DFT results

compound & symmetry & case & method & result & experiment \\
\hline
MnRhPt3 & Cmcm & - & r2SCAN & E_hull 52 meV per atom; cohesive energy (E_coh) 5.50 eV per atom; DOS at the Fermi level 0.88 per eV per atom; bare electronic specific heat coefficient γ 10.40 mJ/(mol K²); D_calc 16.75 g cm⁻³; formation energy per atom including spin-orbit coupling -0.349 eV per atom & - \\
Ca2Ag3AlSn4 & P-4m2 & - & r2SCAN & E_hull 43 meV per atom; cohesive energy (E_coh) 3.25 eV per atom; DOS at the Fermi level 0.21 per eV per atom; bare electronic specific heat coefficient γ 4.9 mJ/(mol K²); D_calc 6.23 g cm⁻³; formation energy per atom including spin-orbit coupling -0.312 eV per atom & - \\
niobium monoxide (NbO) & P4/nmm & same cell size and shape as VO & PBEsol+DMFT & Sommerfeld constant 1.704 mJ/(mol K²) & unstrained NbO (ordered defect NaCl, Pm-3m): Sommerfeld coefficient = 2.48 mJ/(mol K²) \\
CoMoAs2 & P6_3/mmc & - & PBEsol+DMFT & Sommerfeld constant 6.388 mJ/(mol K²) & - \\
GaCrS3 & Pnma & - & r2SCAN & vibrational entropy at 50 K 9.5 J/(mol K); vibrational entropy at 100 K 33.5 J/(mol K); vibrational entropy at 200 K 85.5 J/(mol K); vibrational entropy at 298 K 126.5 J/(mol K); vibrational entropy at 600 K 208.0 J/(mol K); vibrational entropy at 1000 K 270.5 J/(mol K) & - \\
Na2[B(OH)4]Cl & P4/nmm & - & r2SCAN & isochoric heat capacity CV at T = 50 K 31 J/(mol K); isochoric heat capacity CV at T = 100 K 83 J/(mol K); isochoric heat capacity CV at T = 200 K 139 J/(mol K); isochoric heat capacity CV at T = 298 K 174 J/(mol K); isochoric heat capacity CV at T = 600 K 229 J/(mol K); isochoric heat capacity CV at T = 1000 K 254 J/(mol K) & - \\
BaRhGe3 & I4mm & - & r2SCAN & isochoric heat capacity CV at T = 50 K 46.5 J/(mol K); isochoric heat capacity CV at T = 100 K 91.5 J/(mol K); isochoric heat capacity CV at T = 200 K 114.5 J/(mol K); isochoric heat capacity CV at T = 298 K 120.0 J/(mol K); isochoric heat capacity CV at T = 600 K 123.5 J/(mol K); isochoric heat capacity CV at T = 1000 K 124.5 J/(mol K) & - \\
RuCoIr6 & P4/mmm & - & PBEsol+DMFT & Sommerfeld constant 22.416 mJ/(mol K²) & - \\
TiW2Mn & - & slab cut parallel to the (110) plane, ≈9-Å-thick layer & PBEsol+DMFT & Sommerfeld constant 23.256 mJ/(mol K²) & - \\
CaYAl6 & Pmm2 & - & r2SCAN & E_hull 62 meV per atom; cohesive energy (E_coh) 3.78 eV per atom; DOS at the Fermi level 0.40 per eV per atom; bare electronic specific heat coefficient γ 7.52 mJ/(mol K²); D_calc 2.98 g cm⁻³ & - \\
HfTi2N3 & Immm & - & r2SCAN & E_hull 32 meV per atom; cohesive energy (E_coh) 6.92 eV per atom; DOS at the Fermi level 0.40 per eV per atom; bare electronic specific heat coefficient γ 5.64 mJ/(mol K²); D_calc 8.51 g cm⁻³; formation energy per atom including spin-orbit coupling -1.901 eV per atom & - \\
NbVCr & Imma & - & r2SCAN & E_hull 23 meV per atom; cohesive energy (E_coh) 4.87 eV per atom; DOS at the Fermi level 0.45 per eV per atom; bare electronic specific heat coefficient γ 3.15 mJ/(mol K²); D_calc 7.51 g cm⁻³ & - \\
zinc molybdate (ZnMoO4) & P2/c & - & r2SCAN & isochoric heat capacity CV at T = 50 K 16.2 J/(mol K); isochoric heat capacity CV at T = 100 K 46.2 J/(mol K); isochoric heat capacity CV at T = 200 K 88.8 J/(mol K); isochoric heat capacity CV at T = 298 K 111.6 J/(mol K); isochoric heat capacity CV at T = 600 K 137.4 J/(mol K); isochoric heat capacity CV at T = 1000 K 144.6 J/(mol K) & - \\
NbNi2Ir & Cmcm & - & r2SCAN, harmonic, at constant volume & constant-volume heat capacity at 298 K (r2SCAN, harmonic approximation) 93.2 J/(mol K) & - \\
Ca2Au3InGa4 & P-4m2 & - & r2SCAN & E_hull 16 meV per atom; cohesive energy (E_coh) 3.39 eV per atom; DOS at the Fermi level 0.38 per eV per atom; bare electronic specific heat coefficient γ 8.9 mJ/(mol K²); D_calc 8.52 g cm⁻³; formation energy per atom including spin-orbit coupling -0.587 eV per atom & - \\
gallium antimonate (GaSbO4) & Cmmm & - & r2SCAN & isochoric heat capacity CV at T = 50 K 10.2 J/(mol K); isochoric heat capacity CV at T = 100 K 37.2 J/(mol K); isochoric heat capacity CV at T = 200 K 81.6 J/(mol K); isochoric heat capacity CV at T = 298 K 107.4 J/(mol K); isochoric heat capacity CV at T = 600 K 136.2 J/(mol K); isochoric heat capacity CV at T = 1000 K 144.6 J/(mol K) & - \\
Sc4Mg3In2 & P-3m1 & - & r2SCAN & E_hull 45 meV per atom; cohesive energy (E_coh) 3.17 eV per atom; DOS at the Fermi level 0.47 per eV per atom; bare electronic specific heat coefficient γ 9.99 mJ/(mol K²); D_calc 3.88 g cm⁻³ & - \\
TiBi & P4/nmm & nanosheet, layer number N = 1 & PBEsol+DMFT & Sommerfeld constant 3.734 mJ/(mol K²) & - \\
BaPtGa2 & Cmcm & - & r2SCAN & E_hull 1 meV per atom; cohesive energy (E_coh) 4.14 eV per atom; DOS at the Fermi level 0.50 per eV per atom; bare electronic specific heat coefficient γ 4.76 mJ/(mol K²); D_calc 8.25 g cm⁻³; formation energy per atom including spin-orbit coupling -0.779 eV per atom & - \\
TiRuCoAl & Pmmm & - & PBEsol+DMFT & Sommerfeld constant 2.032 mJ/(mol K²) & - \\
TaNb2C2 & R-3m & - & r2SCAN & E_hull 30 meV per atom; cohesive energy (E_coh) 7.86 eV per atom; DOS at the Fermi level 0.32 per eV per atom; bare electronic specific heat coefficient γ 3.75 mJ/(mol K²); D_calc 10.07 g cm⁻³; formation energy per atom including spin-orbit coupling -0.651 eV per atom & - \\
Mg3Ag2In3 & R32 & - & r2SCAN & E_hull 53 meV per atom; cohesive energy (E_coh) 2.36 eV per atom; DOS at the Fermi level 0.37 per eV per atom; bare electronic specific heat coefficient γ 7.04 mJ/(mol K²); D_calc 6.19 g cm⁻³ & - \\
B2 ZrCo & Pm-3m & - & r2SCAN & volume V at room temperature 16.65 Å³ per atom; crystal density (300 K) 7.49 g cm⁻³; bulk modulus without zero-point or thermal effects 133 GPa; K(T = 0 K) 132 GPa; K(T = 300 K) 130 GPa; Cp at room temperature 48.6 J/(mol K) & volume = 16.29 Å³/atom (diffraction), density = 7.7 g/cm³, bulk modulus = 140 GPa (polycrystal, 296 K, ultrasonic) \\
CaPtZn & Cmcm & - & r2SCAN & E_hull 52 meV per atom; cohesive energy (E_coh) 3.89 eV per atom; DOS at the Fermi level 0.37 per eV per atom; bare electronic specific heat coefficient γ 2.61 mJ/(mol K²); D_calc 8.41 g cm⁻³; formation energy per atom including spin-orbit coupling -0.782 eV per atom & - \\